WMoSe4 in P-3m1, +0.5% biaxial strain in the (0001) plane by DFT-PBE -> computed band gap 0.74 eV; vs experiment: Mo0.5W0.5Se2 (monolayer, P63/mmc): optical gap 1.65 eV (monolayer, 12 K, photoluminescence)
antifluorite Li2S in Fm-3m by vdW-DF2 -> mean atomic volume 16.4 Å³ per atom; vs experiment: volume 15.62 Å³/atom (diffraction)
trigonal Ba2I2O3 in #164 by DFT-HSE06 -> computed band gap 3.11 eV
AlB2-type MgB2, -1% strain applied along the [11-20] axis by DFT-PBE -> N(E) within ~0.2 eV of E_F 0.232 states/eV per atom, average Fermi velocity 8.432 10⁵ m/s, direction-averaged Drude plasma frequency 7.051 eV, orientation-averaged ρλ product 9.041 10⁻¹⁶ Ω m², strain energy per atom 1.221 meV atom⁻¹, longitudinal stress in uniaxial tension (+) or compression (−) -4.135 GPa; vs experiment: MgB2 (P6/mmm): plasma energy 6.3 eV (roughly, along c, from the spectral weight below 1.7 eV, at room temperature, by ellipsometry and reflectivity, on a single crystal)
AcS in P-6m2, (21-30) surface by r2SCAN+rVV10 -> E_surf 0.95 J/m2
tetragonal ordered Zr0.25Ti0.75O2 in #115 by GW (G0W0@PBEsol) -> computed band gap 3.66 eV
cubic NaHoIn6 in #225 by a learned potential, quasi-harmonic to first order, on a structure that the potential relaxed and DFT didn't -> direction-averaged linear CTE at room temperature (MLIP) 22.9 ×10⁻⁶ K⁻¹, Grüneisen parameter γ at room temperature (MLIP) 1.96, thermal pressure coefficient αK_T at room temperature (MLIP) 3.31 MPa/K, MLIP-predicted coefficient of thermal expansion α_a at room temperature 22.9 ×10⁻⁶ K⁻¹, α_b (300 K, MLIP) 22.9 ×10⁻⁶ K⁻¹, α_c (300 K, MLIP) 22.9 ×10⁻⁶ K⁻¹
rhombohedral He2MgNiF6 in #148 by r2SCAN+U -> modulus of rigidity 34 GPa, Young's modulus E 88 GPa
zinc-blende InP in F-43m by DFT-PBEsol -> Poisson's ratio (Hill) 0.293, Vickers hardness H_V from an empirical formula 4.875 GPa, speed of sound (longitudinal, polycrystalline) 4.800 km/s, transverse elastic wave velocity in the polycrystal 2.599 km/s, Debye temperature from elastic wave velocities 294.0 K; vs experiment: Poisson's ratio 0.36, microindentation hardness 4.3 GPa (300 K), longitudinal speed of sound 5.13 km/s, transverse speed of sound 3.103 km/s (zincblende, 300 K, one of two shear modes), Debye temperature 322 K (referred to 0 K)
trigonal Mg3Sb2 in #164, pressure: 2 GPa by PET-MAD-S 1.6 (machine-learned potential) -> mean atomic volume 25.0 Å³ per atom; vs experiment: Mg3Sb2 (P-3m1) at ambient pressure: volume 26.18 Å³/atom (diffraction)
trigonal GaB2N2P in #156 by DFT (LDA) -> electron band mass 0.40 mₑ
monoclinic CuAuBr4 in #5 by r2SCAN+D4 -> formation energy from the elements -0.26 eV per atom
cubic TiWMoAl in #216 by PET-OMAD-S (machine-learned potential) -> frequency of the lowest Γ-point optical mode (negative values denote imaginary frequencies) 129.2 1/cm
rock-salt SrO in #225, biaxially strained by +0.5% in the (111) plane by DFT-PBEsol -> mean atomic volume 17.0 Å³ per atom; vs experiment: unstrained SrO (Fm-3m): volume 17.19 Å³/atom (298 K, diffraction)
rhombohedral InS in #166 by DFT-r2SCAN -> ρ_calc 5.13 g cm⁻³, decomposition energy ΔE_d (compound minus competing phases) 107 meV atom⁻¹, crystal binding energy relative to isolated atoms 3.28 eV per atom; vs experiment: InS (Pnnm): density 5.18 g/cm³
hexagonal Li2MgSi in #186 by DFT (LDA) -> ρ_calc 1.70 g cm⁻³, electronic DOS g(E_F) 0.09 per eV per atom
rhombohedral BeZnSeTe in #160 by PBEsol on HSE06 bands with spin–orbit coupling -> one-third of the trace of the electron mobility tensor at room temperature 824.9 cm² V⁻¹ s⁻¹, μ_n (⊥ c, T = 300 K) 822.4 cm² V⁻¹ s⁻¹, electron mobility parallel to c at room temperature 829.9 cm² V⁻¹ s⁻¹, directionally averaged electron mobility in the plane of the applied strain at room temperature 822.4 cm² V⁻¹ s⁻¹, electron drift mobility at room temperature, perpendicular to the strain plane 829.9 cm² V⁻¹ s⁻¹, directionally averaged hole mobility at room temperature 242.7 cm² V⁻¹ s⁻¹
hieratite (K2SiF6) by DFT-PBE -> mean atomic volume 15.7 Å³ per atom; vs experiment: volume 14.99 Å³/atom (diffraction)
SnSi3 in Fmm2, +1% biaxial strain in the (001) plane, other dimensions held by DFT-r2SCAN -> average nearest-neighbor distance 2.432 Å, shortest bond length from Si to its first coordination sphere 2.386 Å, largest Si–ligand distance in the first coordination shell 2.641 Å
monoclinic ordered Cs0.5Na0.5SbS2 in #13 by r2SCAN+rVV10 -> modulus of rigidity 8.6 GPa, Young's modulus E 22.6 GPa
rhombohedral RbLuS2 in #166 by DFT-PBEsol -> lattice parameter a 3.936 Å, c-axis lattice parameter 22.65 Å, ρ_calc 5.321 g cm⁻³, average nearest-neighbor distance 2.832 Å; vs experiment: a = 3.991 Å (X-ray diffraction)
trigonal LuTeCl in #156 by r2SCAN+rVV10 -> formation energy from the elements -1.90 eV per atom
hexagonal LiZnIn in #187 by DFT-r2SCAN -> formation energy from the elements -0.20 eV per atom
tetragonal KBaCo2O4 in #82 by r2SCAN+U -> total magnetic moment per atom 0.12 Bohr magnetons per atom
trigonal Li3NdBi2 in #164 by r2SCAN+rVV10 -> ρ_calc 6.88 g cm⁻³, decomposition energy ΔE_d (compound minus competing phases) -23 meV atom⁻¹, electronic DOS g(E_F) 0.03 per eV per atom
Ca(SCN)2 in C2/c by DFT-r2SCAN -> ρ_calc 2.14 g cm⁻³, decomposition energy ΔE_d (compound minus competing phases) 193 meV atom⁻¹, crystal binding energy relative to isolated atoms 5.20 eV per atom
monoclinic LaBC in #12 by r2SCAN+rVV10 -> ρ_calc 5.29 g cm⁻³, decomposition energy ΔE_d (compound minus competing phases) 44 meV atom⁻¹, crystal binding energy relative to isolated atoms 6.54 eV per atom, electronic DOS g(E_F) 0.26 per eV per atom
monoclinic ordered Ga0.2Al0.8As in #9 by DFT-HSE06 -> computed minimum direct energy gap 2.23 eV
orthorhombic BaNH in #72, (310) surface plane by r2SCAN+rVV10 (remark: perhaps lowered by a distortion) -> E_surf 0.34 J/m2
triclinic Li3Fe2SnO6 in #2 by r2SCAN+U -> site magnetic moment (max.) 3.73 μ_B, μ_0M_s 0.00 T, energy of the lowest non-ferromagnetic order relative to the ferromagnetic state -2 meV per magnetic atom
cubic MgCNi3 in #221, biaxially strained by +2% in the (001) plane by DFT-PBEsol -> mean atomic volume 11.0 Å³ per atom
hexagonal Rb3Cu3As2 in #186 by r2SCAN+rVV10 -> ρ_calc 4.22 g cm⁻³, decomposition energy ΔE_d (compound minus competing phases) 59 meV atom⁻¹, crystal binding energy relative to isolated atoms 2.92 eV per atom